Calculated properties

NaMoAsS [Pm] by r²SCAN+rVV10 → volume 18.0 Å³/atom
KCu3Cl6 [C2/m] by r²SCAN+U → volume 22.4 Å³/atom
RbSnP [R3m] by PET-MAD-S 1.6 (machine-learned potential) → volume 31.5 Å³/atom
NbV2Ir [P42/mmc] by r2SCAN → volume 14.8 Å³/atom
Sc3Mg3Ag2 [Pmmm] by r2SCAN → volume 20.8 Å³/atom
FeTeO3 [Pnma] by r²SCAN+U → volume 12.6 Å³/atom
full-Heusler MnCo2Si by LDA → volume 10.5 Å³/atom [experiment: volume 11.09 Å³/atom (diffraction)]
K2SnH6 [P-3m1] by r2SCAN → volume 14.3 Å³/atom
Pu2C3-type Yb2C3 by r2SCAN → volume 13.6 Å³/atom
Fe5Ge2 [R-3m] by r²SCAN+rVV10 → volume 12.1 Å³/atom
Cs2PtBr2Cl4 [I4/mmm] by r²SCAN+rVV10 → volume 30.3 Å³/atom
tin disulfide [I4/mcm] by PET-OMat-S (machine-learned potential) → volume 23.0 Å³/atom